Simulation summary

Compound  Space group  System  Theory  Volume [Å³/atom]  experimental value
cubic Cs$_2$TlGaF$_6$  Fm-3m, cubic  -  r2SCAN  19.2  -
tetragonal K$_2$TeCl$_4$  P4/mmm, tetragonal  -  r2SCAN  32.2  -
orthorhombic NaSCN  Pnma, orthorhombic  -  r2SCAN  18.8  volume 19.36 Å³/atom (diffraction)
orthorhombic Cs$_2$NaGaAs$_2$  Ibam, orthorhombic  -  HSEsol  30.6  -
ThPd3  I4/mmm  -  r2SCAN  18.6  -
GaSb  -  -  PBE  30.5  -
zinc-blende BeSe  -  -  PBEsol  16.9  -
orthorhombic W$_2$IrAg  Pmm2, orthorhombic  -  PBEsol  15.2  -
trigonal NiAl$_2$  P-3m1, trigonal  -  MACE-MPA-0 (machine-learned potential)  13.8  -
tetragonal RbPd$_5$TlTe$_2$  P4/mmm, tetragonal  -  r2SCAN  22.8  -
cubic Ti$_7$CrFe$_8$  Pm-3m, cubic  -  PBEsol  12.2  -
NiMn2O4  Fdd2  -  r²SCAN+U  10.8  NiMn2O4 (Fd-3m): volume 10.77 Å³/atom (diffraction)
trigonal Li$_2$ThN$_2$  P-3m1, trigonal  -  HSE06  12.8  Li2ThN2 (P-3): volume 13.11 Å³/atom (diffraction)
Sr2AuN  Cmcm  -  PBE  24.0  volume 23.61 Å³/atom (diffraction)
CsBaInTe3  Cmcm  -  r²SCAN+rVV10  43.8  -
tetragonal Cs$_2$NaLaP$_2$  P4$_2$/nmc, tetragonal  -  r2SCAN  34.7  -
antifluorite Mg2Ge  Fm-3m  -  HSE06  21.7  -
trigonal CaCl$_2$  P-3m1, trigonal  -  r²SCAN+rVV10  27.6  CaCl2 (Pnnm): volume 28.09 Å³/atom (diffraction)
trigonal Sr$_2$Ni$_5$Si$_3$  P-3m1, trigonal  -  r2SCAN  16.8  -
trigonal HgW$_2$Se$_4$  P-3m1, trigonal  -  r²SCAN+rVV10  21.8  -
LiInS2  Pna21  -  r2SCAN  22.9  volume 22.43 Å³/atom (diffraction)
ZnAlInSe4  I-4  -  rev-vdW-DF2  25.8  -
cubic K$_2$PtBr$_6$  Fm-3m, cubic  -  r2SCAN  31.1  volume 30.80 Å³/atom (diffraction)
orthorhombic Zr$_3$TiAs$_2$  Pmn2$_1$, orthorhombic  -  r2SCAN  18.9  -
Al  -  -  PBEsol  16.2  volume 16.41 Å³/atom (diffraction)
orthorhombic BaSn$_2$Bi  Cmcm, orthorhombic  -  r2SCAN  33.9  -
CdGaAlTe4  I-4  -  r²SCAN+rVV10  31.9  -
kotulskite (PdTe)  P63/mmc  at 2 GPa  rev-vdW-DF2  21.9  PdTe (P63/mmc) at ambient pressure: volume 21.17 Å³/atom (diffraction)
rock-salt MgSe  Fm-3m, cubic  -  PBEsol+D3(BJ)  19.4  -
cubic Ni$_3$Sn$_2$S$_2$  I2$_1$3, cubic  -  r2SCAN  16.9  Ni3Sn2S2 (R-3m): volume 16.25 Å³/atom (diffraction)
trigonal La$_4$O$_5$S  P-3m1, trigonal  -  r2SCAN  18.1  -
AgCoF6  P-1  -  r²SCAN+U  13.1  -